DFT results

| Crystal | Space group | System | Method | Result | experiment |
|---|---|---|---|---|---|
| Li2Cu4AlSi | P4/mmm | - | r²SCAN, harmonic, at constant volume | harmonic heat capacity at 298 K by r2SCAN 174.4 J/(mol K) | - |
| AlB2-type TiB2 | - | - | PET-OMAD-S (machine-learned potential) | entropy at 298.15 K 28.017 J/(mol K) | standard entropy = 28.9 J/(mol K) (298 K) |
| NaZnP | P4/nmm | - | PBEsol | lowest optical phonon at the zone centre (negative if imaginary) 113.7 cm⁻¹; mean linear thermal expansion coefficient at 300 K 20.68 10⁻⁶/K; thermal expansion coefficient across the c axis at 300 K 20.13 10⁻⁶/K; thermal expansion coefficient along the c axis at 300 K 21.77 10⁻⁶/K; mean Grüneisen parameter at 300 K 1.424; heat capacity at constant pressure at 300 K 71.85 J/(mol K) | - |
| LaRh2Si2 | I4/mmm | - | PBEsol | lowest optical phonon at the zone centre (negative if imaginary) 125.5 cm⁻¹; mean linear thermal expansion coefficient at 300 K 8.271 10⁻⁶/K; mean Grüneisen parameter at 300 K 1.583; heat capacity at constant pressure at 300 K 115.70 J/(mol K); entropy at 298.15 K 142.75 J/(mol K) | - |
| MgHfN2 | I41/amd | - | PBEsol, quasi-harmonic to first order, at constant pressure | heat capacity at constant pressure at 300 K by PBEsol 78.0 J/(mol K) | - |
| NbIr2Al | P4/mmm | - | PET-OMAD-S (machine-learned potential) | lowest optical phonon at the zone centre (negative if imaginary) 100.4 cm⁻¹; mean linear thermal expansion coefficient at 300 K 8.054 10⁻⁶/K; mean Grüneisen parameter at 300 K 2.193; heat capacity at constant pressure at 300 K 93.80 J/(mol K); entropy at 298.15 K 126.92 J/(mol K) | - |
| Li2AgSn | F-43m | - | PBEsol | lowest optical phonon at the zone centre (negative if imaginary) 129.5 cm⁻¹; mean linear thermal expansion coefficient at 300 K 21.22 10⁻⁶/K; mean Grüneisen parameter at 300 K 1.583; heat capacity at constant pressure at 300 K 94.36 J/(mol K); entropy at 298.15 K 130.04 J/(mol K) | - |
| GaB3P4 | P-43m | - | PBEsol | mean linear thermal expansion coefficient at 300 K 3.711 10⁻⁶/K; mean Grüneisen parameter at 300 K 0.731; heat capacity at constant pressure at 300 K 138.32 J/(mol K); entropy at 298.15 K 113.52 J/(mol K) | - |
| W2B | I4/m | - | PBEsol with the coupling to phonons | Sommerfeld coefficient γ 6.72 mJ/(mol K²) | W2B (I4/mcm): Sommerfeld coefficient = 5.19 mJ/(mol K²) |
| Ga2PAs | P-4m2 | - | PET-OMAD-S (machine-learned potential) | lowest optical phonon at the zone centre (negative if imaginary) 64.16 cm⁻¹; mean linear thermal expansion coefficient at 300 K 5.866 10⁻⁶/K; mean Grüneisen parameter at 300 K 0.707; heat capacity at constant pressure at 300 K 91.04 J/(mol K); entropy at 298.15 K 121.52 J/(mol K) | GaP0.5As0.5 (alloy, F-43m): linear thermal expansion coefficient = 5.91 10⁻⁶/K (lattice constant measurements) |
| Ag3Pd | Pm-3m | - | PET-OMAD-S (machine-learned potential) | mean linear thermal expansion coefficient at 300 K 16.66 10⁻⁶/K; mean Grüneisen parameter at 300 K 2.601; heat capacity at constant pressure at 300 K 100.32 J/(mol K); entropy at 298.15 K 156.52 J/(mol K) | - |
| zinc-blende GaSb | - | - | PET-OMAD-S (machine-learned potential) | mean linear thermal expansion coefficient at 300 K 6.649 10⁻⁶/K; mean Grüneisen parameter at 300 K 0.689; heat capacity at constant pressure at 300 K 47.88 J/(mol K); entropy at 298.15 K 78.66 J/(mol K) | linear thermal expansion coefficient = 6.9 10⁻⁶/K (zincblende, 300 K), Grüneisen parameter = 0.75 (high-temperature value, thermal expansion), heat capacity = 48 J/(mol K), standard entropy = 76.1 J/(mol K) (298 K) |
| MgZnSe2 | R3m | - | PET-OMAD-S (machine-learned potential) | lowest optical phonon at the zone centre (negative if imaginary) 49.59 cm⁻¹; mean linear thermal expansion coefficient at 300 K 6.357 10⁻⁶/K; mean Grüneisen parameter at 300 K 0.628; heat capacity at constant pressure at 300 K 93.68 J/(mol K); entropy at 298.15 K 140.16 J/(mol K) | - |
| NbAs | I41md | - | PBEsol | lowest optical phonon at the zone centre (negative if imaginary) 150.2 cm⁻¹; mean linear thermal expansion coefficient at 300 K 6.192 10⁻⁶/K; mean Grüneisen parameter at 300 K 1.482; heat capacity at constant pressure at 300 K 45.94 J/(mol K); entropy at 298.15 K 53.62 J/(mol K) | heat capacity = 46.08 J/(mol K) (Weyl semimetal phase, single crystal, 300 K, thermal relaxation calorimetry) |
| CaGaSnH | P3m1 | - | PBEsol | entropy at 298.15 K 121.84 J/(mol K) | - |
| wurtzite SiGe | P63mc | - | PBEsol | entropy at 298.15 K 51.64 J/(mol K) | - |
| langbeinite K2Mg2(SO4)3 | - | - | r²SCAN, quasi-harmonic to first order, at constant pressure, with the electrons' part, if any | heat capacity at constant pressure at 300 K by r2SCAN 321 J/(mol K) | - |
| CuAu-type NaBi | - | - | PBEsol, harmonic | ratio of the lowest phonon gap's upper edge to its lower (1 if there is no gap) by PBEsol 1.24; zero-point energy by PBEsol 17.5 meV per atom; vibrational entropy at 298 K by PBEsol 97.0 J/(mol K) | standard entropy = 109.6 J/(mol K) (298 K) |
| Cs4FeS2I2 | Immm | - | a learned potential, quasi-harmonic to first order, at constant pressure, on a structure that the potential relaxed and DFT didn't | heat capacity at constant pressure at 300 K by a learned potential 232.2 J/(mol K) | - |
| Ti2WGe2 | P4/mbm | element: Ge | PBEsol, harmonic, at constant volume | harmonic heat capacity at 298 K by PBEsol 113.5 J/(mol K) | - |
| MgSn2Sb2 | R-3m | - | a learned potential, quasi-harmonic to first order, at constant pressure, on a structure that the potential relaxed and DFT didn't | heat capacity at constant pressure at 300 K by a learned potential 124.0 J/(mol K) | - |
| RuCu | P-6m2 | - | PET-OMAD-S (machine-learned potential) | entropy at 298.15 K 66.66 J/(mol K) | - |
| Cd3PbF8 | Pm-3m | - | PBEsol | mean electronic relative permittivity 3.123; mean linear thermal expansion coefficient at 300 K 20.20 10⁻⁶/K; mean Grüneisen parameter at 300 K 2.244; heat capacity at constant pressure at 300 K 284.6 J/(mol K); entropy at 298.15 K 362.9 J/(mol K); long-wavelength refractive index (mean over directions) 1.767 | - |
| IrSbP | P21/c | element: Sb | r²SCAN, harmonic, at constant volume | harmonic heat capacity at 298 K by r2SCAN 66.9 J/(mol K) | - |